rhombohedral GaAl$_7$O$_{12}$ [R-3], at 300 K by r2SCAN meta-GGA => heat-carrier mean free path (median) 98 nm, median group velocity v$_g$ of the heat carriers 5.9 km s⁻¹, median relaxation time τ of the heat carriers 15 ps
monoclinic Nb$_2$TeS$_3$ [Pm] by r2SCAN+rVV10 => E_above_hull 90 meV/atom, cohesive energy 5.26 eV/atom, ρ 5.19 g/cm³, DFT+SOC formation energy -1.043 eV/atom
orthorhombic Zn$_2$NBr [Pna2$_1$] by HSE06 hybrid DFT => calculated direct gap E$_g$^dir 3.38 eV, calculated E$_g$ (with SOC) 3.35 eV; vs measured: band gap = 3.28 eV
rhombohedral CdInSbSe [R3m], holes by r2SCAN+SOC (remark: The undoped crystal's own electrons and holes change the coefficient by 10 μV/K or more up to 10¹⁸ per cm³ at 300 K, up to 10¹⁹ at 600 K and up to 10²⁰ at 900 K, and the second set's often at heavier doping and lower temperature too. Those values, of which some even have their sign reversed, hang on the gap, and on giving electrons and holes the same relaxation time. r2SCAN usually makes a gap too narrow. HSE06 gives these bands a gap of 0.18 eV) => 900 K Seebeck coefficient when doped to 1e+18 carriers per cubic centimeter -17 μV/K, 900 K Seebeck coefficient when doped to 1e+19 carriers per cubic centimeter 59 μV/K, 900 K Seebeck coefficient when doped to 1e+20 carriers per cubic centimeter 146 μV/K
tetragonal BeCN$_2$ [I-42d], self-localized electron by r2SCAN meta-GGA => E$_{trap}$ 1.07 eV, level position below the CBM 3.08 eV, structural distortion energy ΔE$_{dist}$ 2.01 eV, migration barrier 0.64 eV
orthorhombic LuCoC$_2$ [Amm2] by r2SCAN meta-GGA => ħΩ_p 2.6 eV, square root of the mean-square Fermi velocity 0.26 ×10⁶ m/s, logarithmic average phonon frequency ω$_{log}$ 34 meV, λ-weighted rms phonon frequency √⟨ω²⟩ 49 meV, λ⟨ω²⟩ 770 meV², phonon energy at which the cumulative electron-phonon coupling λ(ω) reaches half its total 36 meV
monoclinic Mg$_6$AgIn$_2$ [C2/m] by r2SCAN meta-GGA => bare conduction-electron plasma energy E$_p$ 6.83 eV, minimum unscreened plasma energy over polarizations 6.46 eV, first (lowest) plasmon energy 11.03 eV, −ε$_1$/ε$_2$ at 633 nm 1.7, solar absorptivity of the opaque material 15 %, VLT (10 nm film) 18 %
hexagonal HfMn$_2$O$_3$ [P-62c] by DFT-LDA => density of states N(E) averaged over approximately E$_F$ ± 0.4 eV 0.536 states/eV per atom, degree of spin polarisation around E$_F$ 5.67 %, maximum local spin moment 3.564 μ_B
monoclinic NbSe$_2$Br$_2$ [C2/m], at 300 K by r2SCAN+rVV10 => 50% thermal conductivity accumulation frequency 35 cm-1, 90% thermal conductivity accumulation frequency 73 cm-1
SrAu5Al3 [Cmcm] by r2SCAN meta-GGA => V/N 20.2 Å3/atom
SrLa2S2F4 [I4/mmm] by r2SCAN meta-GGA => B/G 1.94, v$_l$ 5.47 km s⁻¹, transverse sound velocity 3.03 km s⁻¹, mean acoustic wave velocity 3.37 km s⁻¹, Debye temperature 382 K, minimum lattice thermal conductivity κ$_{min}$ 0.93 W/m·K
cubic KNa$_2$Sb [Fm-3m] by r2SCAN+rVV10 => mass-specific isochoric heat capacity at 298 K 0.469 J/(g K)
tetragonal Pd$_5$SnSi(101) slab [P4/mmm], Pd-terminated, with Pd and SnSi beneath by r2SCAN meta-GGA => E$_{vac}$ − E$_F$ 4.52 eV
cubic CrPt$_6$Cu [Fm-3m] by r2SCAN meta-GGA => density of states at the Fermi level with spin-orbit coupling 1.06 per eV per atom, cohesive energy per atom with spin-orbit coupling (SOC) 4.99 eV/atom
Sc2Co3Zn [P63/mmc] by r2SCAN meta-GGA => formation energy from the elements -0.31 eV/atom
SrMg2O3 [Immm], at 600 K by r2SCAN meta-GGA => 100 × F$_{cubic}$/F$_{harmonic}$ at classical thermal displacements 20, four-phonon share of heat-carrying phonon scattering in per cent 17, percentage contribution of tunneling to thermal conductivity 10
tetragonal La$_3$Fe$_2$Si$_2$N$_3$ [I4/mmm] by r2SCAN meta-GGA => formation energy from the elements -1.13 eV/atom
monoclinic Ba$_2$V$_2$Te$_2$O$_{11}$ [P2$_1$/m] by r2SCAN shifted to the HSE06 gap => static index of refraction (electronic only) 1.98, optical dielectric constant 3.92, 589 nm refractive index 2.03, long-wavelength Δn 0.087, double refraction for 589 nm light 0.099, V-number 27
monoclinic Pb$_3$Zn$_2$S$_5$(010) slab [C2/m], 6.1 Å film by rev-vdW-DF2 => surface electron affinity χ 4.30 eV
Cr2(SO4)3 [R-3] by B3LYP => calculated bandgap 4.83 eV
SrCu9Al4 [I4/mcm] by r2SCAN meta-GGA => bare conduction-electron plasma energy E$_p$ 4.45 eV, minimum unscreened plasma energy over polarizations 4.00 eV, first (lowest) plasmon energy 13.47 eV, −ε$_1$/ε$_2$ at 633 nm 0.91, solar absorptivity of the opaque material 28 %, VLT (10 nm film) 35 %
triclinic C$_{22}$H$_{28}$N$_2$NiO$_{10}$ [P-1] by r2SCAN+rVV10 => nearest-neighbour H–O distance 0.97 Å, nearest-neighbour H–C distance 1.08 Å, nearest-neighbour C–O distance 1.26 Å, nearest-neighbour N–C distance 1.33 Å, nearest-neighbour C–C distance 1.37 Å, nearest-neighbour Ni–O distance 1.99 Å
monoclinic BiInTe$_3$ [P2$_1$/m], holes by r2SCAN+SOC (remark: The undoped crystal's own electrons and holes change the coefficient by 10 μV/K or more up to 10¹⁹ per cm³ at 300 K, up to 10²⁰ at 600 K and up to 10²⁰ at 900 K, and the second set's often at heavier doping and lower temperature too. Those values, of which some even have their sign reversed, hang on the gap, and on giving electrons and holes the same relaxation time. r2SCAN usually makes a gap too narrow. HSE06 gives these bands a gap of 0.24 eV) => 900 K Seebeck coefficient when doped to 1e+18 carriers per cubic centimeter -51 μV/K, 900 K Seebeck coefficient when doped to 1e+19 carriers per cubic centimeter -38 μV/K, 900 K Seebeck coefficient when doped to 1e+20 carriers per cubic centimeter 96 μV/K, 900 K Seebeck coefficient when doped to 1e+21 carriers per cubic centimeter 117 μV/K
orthorhombic RbLiBrCl [Cmcm] by r2SCAN+rVV10 shifted to the HSE06 gap => static index of refraction (electronic only) 1.63, optical dielectric constant 2.67, 589 nm refractive index 1.65, long-wavelength Δn 0.013, double refraction for 589 nm light 0.013, V-number 44